First-principles data

Compound  Symmetry  Case  measured  Functional  Remark  Result
NbOF3  Cmcm  -  -  r2SCAN+rVV10 and r2SCAN  -  frequency of the strongest IR mode 553 1/cm; intensity of the strongest infrared line 1832 km/mol; total integrated IR intensity 5956 km/mol; maximum polar LO phonon wavenumber 1031 1/cm
BiIn2Te4  P4/nnc  electrons  -  r2SCAN + spin-orbit coupling  The undoped crystal's own electrons and holes change the coefficient by 10 μV/K or more up to 10¹⁸ per cm³ at 600 K and up to 10¹⁹ at 900 K, and the second set's often at heavier doping and lower temperature too. Those values, of which some even have their sign reversed, hang on the gap, and on giving electrons and holes the same relaxation time. r2SCAN usually makes a gap too narrow. HSE06 gives these bands a gap of 1.17 eV  absolute Seebeck coefficient S(T = 300 K) at doping level N = 1e+18 cm⁻³ -666 μV/K; absolute Seebeck coefficient S(T = 300 K) at doping level N = 1e+19 cm⁻³ -467 μV/K; absolute Seebeck coefficient S(T = 300 K) at doping level N = 1e+20 cm⁻³ -268 μV/K; absolute Seebeck coefficient S(T = 300 K) at doping level N = 1e+21 cm⁻³ -74 μV/K
K3Ta(O2)4  I-42m  electrons  -  r2SCAN + spin-orbit coupling  -  absolute Seebeck coefficient S(T = 600 K) at doping level N = 1e+18 cm⁻³ -726 μV/K; absolute Seebeck coefficient S(T = 600 K) at doping level N = 1e+19 cm⁻³ -528 μV/K; absolute Seebeck coefficient S(T = 600 K) at doping level N = 1e+20 cm⁻³ -332 μV/K; absolute Seebeck coefficient S(T = 600 K) at doping level N = 1e+21 cm⁻³ -153 μV/K
MoSi2-type Al$_{2}$Fe  I4/mmm, #139  -  -  PBEsol+DMFT at 600 K with a fixed double counting  -  magnetic-ion share of the DMFT DOS at the gap edge where that share is smaller (0 if gapless or if a wide band sets the gap) 0.00 %; site-averaged persistent magnetic moment μ_Fe in DMFT 0.11 μB
HgKSbSe$_{3}$  P2$_{1}$/m, #11  -  -  r2SCAN+rVV10  -  n(Sb 5p) per atom summed over filled states 2.4; n(Se 4p) per atom summed over filled states 4.8; occupied Se 4p band center relative to the valence band maximum -1.93 eV
CCoY  P4$_{2}$/mmc, #131  -  -  r²SCAN  -  maximum local magnetic moment 1.38 μB; spontaneous magnetization 0.00 T; magnitude of the spin polarization at the Fermi level 0.00 %; energy by which FM order is favored over the best competing order -67 meV per magnetic atom
Nb3Sb2Te5  I-43m  Te vacancy, site 8c at 0.34 0.34 0.34  -  r2SCAN with HSE06 band edges  -  no-phonon line energy for electron trapping by the defect in charge state +1 0.68 eV; Franck–Condon relaxation energy on electron trapping by the +1 charge state 0.03 eV; luminescence peak if a centre of charge +1 captures an electron radiatively 0.65 eV; FWHM at room temperature of the luminescence from electron capture by a centre of charge +1 0.09 eV
Ga$_{5}$Sc$_{5}$Zn$_{2}$  Immm, #71  -  -  r²SCAN  -  ω$_{p}$ 2.22 eV; rms Fermi velocity ⟨v_F²⟩^(1/2) 2.87 ×10⁵ m/s; ρ$_{0λ}$ product 31.1 ×10⁻¹⁶ Ω m²; lowest plasma frequency ω$_{p}$ 2.14 eV; maximum plasma energy ħω_p 2.36 eV; ρλ product along the best axis 27.5 ×10⁻¹⁶ Ω m²
AgGd$_{3}$S$_{7}$Sn  P6$_{3}$, #173  -  -  r²SCAN  -  E$_{f}$ -1.60 eV/atom
Ce4Te3S4  C2/m  -  -  r2SCAN+rVV10  -  volume 31.1 Å³ per atom
Al$_{4}$O$_{8}$Ti  C2/m, #12  at T = 300 K  -  r²SCAN  -  lattice thermal conductivity κ$_{L}$ 19 W/(m·K); lattice thermal conductivity without isotope scattering 19 W/(m·K); polycrystalline lattice thermal conductivity (100 nm grain size) 12 W/(m·K); lattice thermal diffusivity α$_{L}$ 7.0 mm²/s; C$_{V}$ per unit volume 2.68 MJ/(m³ K); anharmonic phonon line width in % of frequency (heat-capacity-weighted average) 1.3
Ni$_{3}$P$_{2}$Zr  C2/m, #12  -  -  r²SCAN  -  perceptual lightness L* 75; colour parameter a* -1; color parameter b* 3; metric chroma C*$_{ab}$ 3
MgCu2-type Al$_{2}$Lu  -  -  -  r²SCAN  -  plasma energy ħω_p 4.3 eV; r.m.s. band velocity at the Fermi level 0.50 ×10⁶ m/s; Allen–Dynes logarithmically averaged phonon energy 20 meV; coupling-weighted RMS phonon energy 25 meV; λ⟨(ħω)²⟩ 220 meV²; phonon energy at 50% of the integrated e-ph coupling strength λ 22 meV
OZr$_{2}$  P4$_{2}$/mnm, #136  (001) facet, slab thickness = 6.5 Å  -  vdW-DF3-opt2  -  work function Φ 3.52 eV
Na3Mg2PaTe6  C2/m  -  -  HSE  -  calculated band-gap energy 2.06 eV
Li$_{2}$O$_{3}$Si  Cmc2$_{1}$, #36  -  volume 9.83 Å³/atom (298 K, diffraction)  r2SCAN+rVV10  -  volume 9.7 Å³ per atom